Calculated properties

Within r²SCAN, hexagonal Hf₃Zr₃AlSb₂ (P6̄2m) is found to have a CIE L* of 78, a color coordinate a* of -1, a b* of 11 and a C* (CIELAB color) of 11.
Within r²SCAN + SOC, electrons in the conduction band of rhombohedral LiNbF₆ (R3̄) (remark: The electrons are so heavy that they may hop rather than move in bands, which the calculation assumes) is found to have a Seebeck coefficient α for a doping density of 1e+18/cm³ at 300 K of -866 uV/K, a Seebeck coefficient α for a doping density of 1e+19/cm³ at 300 K of -667 uV/K, a Seebeck coefficient α for a doping density of 1e+20/cm³ at 300 K of -469 uV/K and a Seebeck coefficient α for a doping density of 1e+21/cm³ at 300 K of -270 uV/K.
monoclinic Cu₂Al₂Te₃S (C2) was studied in HSE, where its HSE06 bulk modulus equals 58 GPa, its elastic shear modulus μ at the HSE06 level equals 28 GPa and its Young's modulus calculated with HSE06 equals 72 GPa.
Within r²SCAN, the (010) surface of Ta3Nb3V2Ir8Ge8 (Pm) is found to have a surface energy γ of 2.41 J/m2.
Within OFR2, tetragonal PdPb₂ (I4/mcm) is found to have a ΔE_f of -0.22 eV atom⁻¹.
The point defect Sn_Bi in alpha-Bi₂O₂(SeO₃) (Wyckoff 4c, x = 0.38, y = 0.25, z = 0.47) was studied in r²SCAN+rVV10 with HSE06 band edges, where its (+/-) CTL above the VBM equals 2.20 eV and its (+/-) CTL below the CBM equals 1.86 eV.
Within r²SCAN, Sr2Rh3Sn (R-3m) is found to have a Bader volume averaged over Sr sites of 17.4 Å3, a Bader volume averaged over Rh sites of 22.5 Å3 and a Bader volume averaged over Sn sites of 21.1 Å3.
monoclinic ZnWO₄ ((010) biaxial strain, ε = +1%) was studied in r²SCAN, where its theoretical electronic band gap equals 3.26 eV.
trigonal Al₂WO₆ (P3̄1m) was studied in r²SCAN, where its ion-clamped dielectric constant equals 4.84, its ionic dielectric constant equals 19.5, its refr. index equals 2.20, its optical birefringence equals 0.160, its electronic zero-frequency reflectivity R(0) equals 0.141 and its optical polarizability equals 11.2 Å³ per formula unit.
Mn2Ti3O8 (C2/m) was studied in r²SCAN+U, where its avg. Bader charge (Mn) equals 1.59 e, its avg. Bader charge (Ti) equals 2.35 e and its avg. Bader charge (O) equals -1.28 e.
Rb3DyBi2S6 (C2/m) was studied in r²SCAN+rVV10, where its avg. Bader charge (Rb) equals 0.80 e, its avg. Bader charge (Dy) equals 1.97 e, its avg. Bader charge (Bi) equals 1.39 e and its avg. Bader charge (S) equals -1.19 e.
tetragonal Sc₃HfZn₂ (P4/mmm) was studied in r²SCAN, where its first-neighbor distance r(Sc–Zn) equals 2.87 angstrom and its first-neighbor distance r(Sc–Hf) equals 3.20 angstrom.
Within r²SCAN, ThCr2Si2-type TlCo₂S₂ is found to have a cell volume per atom of 18.8 Å^3/atom. Experimentally, it has a volume of 18.13 Å³/atom (diffraction).
Within r²SCAN, tetragonal Ta₄Fe₃Ru (P4/mmm) is found to have an elastic constant C11 of 331 GPa, an elastic constant C12 of 172 GPa, an elastic constant C13 of 172 GPa, an elastic constant C33 of 336 GPa, an elastic constant C44 of 81.0 GPa and an elastic constant C66 of 78.4 GPa.
The point defect Co_Bi in hexagonal Bi₂Si₃O₉ (P6₃/m) (substituted fraction x = 1/4) was studied in HSE, where its theoretical E_gap (HOMO-LUMO) equals 2.535 eV, its net spin magnetic moment per cell equals 4 μ_B and its max. atomic spin moment m_s equals 3.090 μ_B.
Within r²SCAN with HSE06 band edges, the point defect S_Si in HP2-SiS₂ (crystallographic site 4e, x/a = 0.2, y/b = 0.13, z/c = 0.66) is found to have a PL band width W(300 K) for hole capture by the -1 state of 0.55 eV.
BaSrMgZn (P4mm) was studied in r²SCAN, where its zz component of the Ba electric-field-gradient tensor in its principal axis system equals -3.33 ×10²¹ V/m², its η_Q(Ba) equals 0.00, its magnitude of e²qQ/h at the Ba site equals 19.0 MHz, its maximum barium nuclear quadrupole resonance (NQR) frequency equals 9.50 MHz, its zz component of the Sr electric-field-gradient tensor in its principal axis system equals 1.08 ×10²¹ V/m² and its η_Q(Sr) equals 0.00.
The (0001) surface plane of trigonal Mg₄Nb₂O₉ (P3̄c1) was studied in r²SCAN, where its surface energy γ equals 1.21 J/m2.
orthorhombic GaAl₂P₃ (Immm) was studied in SCAN, where its DOS near E_F (about ±0.2 eV) equals 0.397 states/eV per atom.
monoclinic Sc₃MoN₄ (P2/c) (gap: HSE06, wavelength: 589, thickness: 500) was studied in r²SCAN with independent particles and HSE06's gap, at long wavelengths, where its independent-particle refractive index in the long-wavelength limit equals 3.92 and its IPA birefringence Δn(0) in the static limit equals 0.528.
Within r²SCAN+U, triclinic RbSn₂MoF₈ (P1̄) is found to have an energy above the hull (EAH) of 42 meV/atom, a density ρ of 4.49 g/cm^3 and a heat of formation with spin-orbit effects included of -2.626 eV atom⁻¹.
trigonal HfNbVTe₆ (P3m1) was studied in rev-vdW-DF2, where its magnetic moment per atom equals 0.14 Bohr magnetons per atom.
Within HSE, the point defect Sb_Te in orthorhombic SnTe (Pnma) is found to have a (0/-) CTL above the VBM of 0.00 eV and a (0/-) CTL below the CBM of 0.47 eV.
amorphous Al₀.₈Si₀.₂O₁.₆ on a 4H-SiC substrate was studied in r²SCAN with hybrid band edges (remark: a learned potential made the glass; this method failed a lab check: barrier for electrons), where its conduction band offset (Al₀.₈Si₀.₂O₁.₆ relative to 4H-SiC) equals 1.30 eV.
cubic PdGeTe (P2₁3) was studied in HSE, where its theoretical E_g (with SOC) equals 0.00 eV.
Within r²SCAN, hexagonal Mn₂NiN (P6₃/mmc) is found to have an avg. Bader charge (Mn) of 1.00 e, an avg. Bader charge (Ni) of -0.49 e and an avg. Bader charge (N) of -1.50 e.
rhombohedral KTlCl₂ (R3m) was studied in LDA, where its theoretical minimum direct band gap equals 3.579 eV.
Within r²SCAN, tetragonal Dy₅Ni₂Sb (I4/mcm) is found to have a ΔE_f of -0.59 eV atom⁻¹.
monoclinic LaPtF₇ (P2₁/c) was studied in r²SCAN shifted to the HSE06 gap, where its refractive index at 589 nm for light polarized along b equals 1.62, its refractive index at 589 nm nearly normal to the ab plane equals 1.62 and its index of refraction at 7° to the a-axis for a wavelength of 589 nm equals 1.63.
orthorhombic HfMnSn₂ (Cmmm) was studied in r²SCAN, where its maximum local magnetic moment equals 3.67 μ_B, its magnetisation μ_0M equals 0.00 T, its magnitude of the spin polarization at the Fermi level equals 0.00 % and its FM stabilisation energy against the most favourable competing order equals -33 meV per magnetic atom.
P-type transport in arsenopyrite (FeAsS) was studied in r²SCAN + SOC (remark: The undoped crystal's own electrons and holes change the coefficient by 10 μV/K or more up to 10¹⁸ per cm³ at 600 K and up to 10²⁰ at 900 K, and the second set's often at heavier doping and lower temperature too. Those values, of which some even have their sign reversed, hang on the gap, and on giving electrons and holes the same relaxation time. r2SCAN usually makes a gap too narrow), where its Seebeck coefficient α for a doping density of 1e+18/cm³ at 900 K equals -99 uV/K, its Seebeck coefficient α for a doping density of 1e+19/cm³ at 900 K equals 141 uV/K, its Seebeck coefficient α for a doping density of 1e+20/cm³ at 900 K equals 443 uV/K and its Seebeck coefficient α for a doping density of 1e+21/cm³ at 900 K equals 264 uV/K.
Within HSE06 + SOC, monoclinic ordered Bi₂Te₂.₅S₀.₅ (Cm) is found to have a smallest principal value of intrinsic σ/τ at 300 K of 0.18 ×10¹⁸ per Ω m s, a smallest principal value of intrinsic σ/τ at 600 K of 0.64 ×10¹⁸ per Ω m s and a smallest principal value of intrinsic σ/τ at 900 K of 1.4 ×10¹⁸ per Ω m s.